Computed values

* NaLuS2 in R-3m, No. 166, V_S defect, in the growth environment that most promotes this defect: r2SCAN with HSE06 band edges (remark: further charges may be stable) formation energy (E_F = E_g/2) -0.27 eV
* VNi7Ge2 in I4/mmm, at 6 GPa: DFT (r2SCAN) volume per atom 11.9 Å³/atom
* Mg2Cd2Zn3S7 in Cm, No. 8: AM05 effective mass of electrons 0.19 mₑ
* Ge in I4_1/a, No. 88: DFT (r2SCAN) magnetic moment 0.00 Bohr magnetons per atom
* CoP2 in P21/c: r2SCAN0 lattice parameter along the a axis 5.492 Å, b-axis length 5.505 Å, c-axis lattice parameter 5.546 Å, ∠(a, c) 115.69 ° [measured: a = 5.55, b = 5.54, c = 5.61 Å (powder, on the paper's own axes)]
* W2MnFe3 in P6_3/mmc, No. 194: DFT (r2SCAN) computed E_gap with SO coupling 0.00 eV
* YCoSi in P4/nmm, No. 129: DFT (r2SCAN) plasma energy ħω_p 2.26 eV, root mean square (RMS) electron velocity on the Fermi surface 2.80 ×10⁵ m/s, ρ_0λ product 30.0 ×10⁻¹⁶ Ω m², smallest intraband plasma frequency 1.65 eV, max. plasma freq. 2.50 eV, ρλ product along the best axis 24.6 ×10⁻¹⁶ Ω m²
* Y2NiRuO6 in P2_1/c, No. 14, evaluated at temperature T = 300 K: r2SCAN+U median heat-carrier MFP 47 nm, median group velocity of heat-carrying phonons 3.2 km s⁻¹, median lifetime of heat-carrying phonons 11 ps
* SrBiAsO6 in P312, No. 149, (0001) in-plane biaxial strain of +1.2%: DFT (PBEsol) lowest optical phonon frequency at Γ (imaginary shown as negative) 108.5 cm⁻¹
* Cs3LaBi2S6 in C2/m, No. 12: r2SCAN+rVV10 shifted to the HSE06 gap long-wavelength refractive index 2.51, high-frequency dielectric constant ε_∞ 6.31, refractive index n (λ = 589 nm) 2.72, Δn (long-wavelength limit) 0.159, optical anisotropy Δn (589 nm) 0.222, Abbe's number 9.1
* La4PtAgAu2 in R-3m, No. 166: DFT (r2SCAN) elastic stiffness constant C11 86.7 GPa, elastic stiffness constant C12 69.6 GPa, elastic stiffness constant C13 58.6 GPa, elastic stiffness constant C33 93.3 GPa, elastic stiffness constant C44 17.4 GPa, elastic stiffness constant C14 4.9 GPa
* SrPt3Ga2 in P6/mmm: PET-OMAD-S (machine-learned potential) lowest optical phonon frequency at Γ (imaginary shown as negative) 53.64 cm⁻¹